Simulation summary

When hexagonal Laves phase Co3GeMn2 is calculated with GGA-PBEsol, the stiffness matrix element C13 is 109.5 GPa, the stiffness matrix element C33 is 246.1 GPa, the stiffness matrix element C44 is 49.78 GPa, the highest spin magnetic moment among all atomic sites is 3.321 Bohr magnetons, the ν_VRH is 0.344 and the polycrystalline longitudinal sound velocity is 5.347 km s⁻¹.

We ran HSE on As2Ga5InP4 (P3m1, No. 156) and found that its stiffness matrix element C13 is 37.29 GPa, its stiffness matrix element C33 is 166.0 GPa, its stiffness matrix element C44 is 42.50 GPa, its ν_VRH is 0.243, its calculated Vickers hardness (empirical relation) is 7.310 GPa and its polycrystalline longitudinal sound velocity is 5.551 km s⁻¹.

We ran GGA-PBEsol on Al3CoGa2Nb3 (P-62m, No. 189) and found that its stiffness matrix element C13 is 126.8 GPa, its stiffness matrix element C33 is 221.2 GPa, its stiffness matrix element C44 is 116.8 GPa, its highest spin magnetic moment among all atomic sites is 0.405 Bohr magnetons, its ν_VRH is 0.299 and its polycrystalline longitudinal sound velocity is 6.111 km s⁻¹.

When CuMnPt2Sn2Ti2 (P-4m2, No. 115) is calculated with GGA-PBEsol, the stiffness matrix element C13 is 127.8 GPa, the stiffness matrix element C33 is 170.4 GPa, the stiffness matrix element C44 is 58.19 GPa, the highest spin magnetic moment among all atomic sites is 2.261 Bohr magnetons, the ν_VRH is 0.353 and the polycrystalline longitudinal sound velocity is 4.304 km s⁻¹.

We ran WC on MgSr2Te3 (P-3m1, No. 164) and found that its stiffness matrix element C13 is 30.24 GPa, its stiffness matrix element C33 is 67.86 GPa, its stiffness matrix element C44 is 30.74 GPa, its ν_VRH is 0.266, its polycrystalline longitudinal sound velocity is 3.832 km s⁻¹ and its vt (polycrystal) is 2.163 km s⁻¹.

We ran GGA-PBEsol on Al3In2P5 (I-4m2, No. 119) and found that its stiffness matrix element C13 is 61.02 GPa, its stiffness matrix element C33 is 110.6 GPa, its stiffness matrix element C44 is 51.22 GPa, its ν_VRH is 0.286, its calculated Vickers hardness (empirical relation) is 5.942 GPa and its polycrystalline longitudinal sound velocity is 6.147 km s⁻¹.

We ran HSE on Cu2Mg2P4Sr3 (P-3m1, No. 164) and found that its stiffness matrix element C13 is 29.95 GPa, its stiffness matrix element C33 is 105.6 GPa, its stiffness matrix element C44 is 44.98 GPa, its ν_VRH is 0.202, its polycrystalline longitudinal sound velocity is 5.676 km s⁻¹ and its vt (polycrystal) is 3.470 km s⁻¹.

When IInO6Sr (P312, No. 149) is calculated with GGA-PBEsol, the stiffness matrix element C13 is 49.27 GPa, the stiffness matrix element C33 is 92.81 GPa, the stiffness matrix element C44 is 37.35 GPa, the ν_VRH is 0.303, the polycrystalline longitudinal sound velocity is 5.141 km s⁻¹ and the vt (polycrystal) is 2.732 km s⁻¹.

We ran GGA-PBEsol on MnPd6Ta (P4/mmm, No. 123) and found that its stiffness matrix element C13 is 164.7 GPa, its stiffness matrix element C33 is 301.9 GPa, its stiffness matrix element C44 is 128.2 GPa, its highest spin magnetic moment among all atomic sites is 4.053 Bohr magnetons, its ν_VRH is 0.300 and its polycrystalline longitudinal sound velocity is 5.194 km s⁻¹.

We ran r²SCAN on Fr4MgP2 (R-3m, No. 166) and found that its stiffness matrix element C13 is 6.35 GPa, its stiffness matrix element C33 is 28.10 GPa, its stiffness matrix element C44 is 3.51 GPa, its ν_VRH is 0.323, its polycrystalline longitudinal sound velocity is 1.988 km s⁻¹ and its vt (polycrystal) is 1.017 km s⁻¹.

We ran GGA-PBEsol on Ca2AuN (R3m) and found that its stiffness matrix element C13 is 38.52 GPa, its stiffness matrix element C33 is 114.9 GPa, its stiffness matrix element C44 is 31.10 GPa, its ν_VRH is 0.284, its polycrystalline longitudinal sound velocity is 4.091 km s⁻¹ and its vt (polycrystal) is 2.248 km s⁻¹.

When HNa2P (I4mm, No. 107) is calculated with GGA-PBEsol, the stiffness matrix element C13 is 9.29 GPa, the stiffness matrix element C33 is 43.33 GPa, the stiffness matrix element C44 is 7.86 GPa, the polycrystalline longitudinal sound velocity is 4.903 km s⁻¹, the vt (polycrystal) is 2.769 km s⁻¹ and the ΘD (elastic) is 337.9 K.

When CGeZr2 (R3m, No. 160) is calculated with HSE, the stiffness matrix element C13 is 86.94 GPa, the stiffness matrix element C33 is 283.3 GPa, the stiffness matrix element C44 is 95.59 GPa, the ν_VRH is 0.232, the polycrystalline longitudinal sound velocity is 6.431 km s⁻¹ and the vt (polycrystal) is 3.799 km s⁻¹.

When Al2Np (P6/mmm, No. 191) is calculated with GGA-PBEsol, the stiffness matrix element C13 is 51.73 GPa, the stiffness matrix element C33 is 141.0 GPa, the stiffness matrix element C44 is 93.90 GPa, the highest Gamma-point phonon wavenumber of the calculated cell is 309.1 cm-1, the highest spin magnetic moment among all atomic sites is 3.105 Bohr magnetons and the ν_VRH is 0.225. Experimentally, Al2Np (Fd-3m) has an ordered moment of 1.51 μB (polycrystal, for Np, Mössbauer hyperfine field).

When K2SnSrTe4 (I-42m, No. 121) is calculated with GGA-PBEsol, the stiffness matrix element C13 is 10.89 GPa, the stiffness matrix element C33 is 47.07 GPa, the stiffness matrix element C44 is 1.19 GPa and the ν_VRH is 0.386.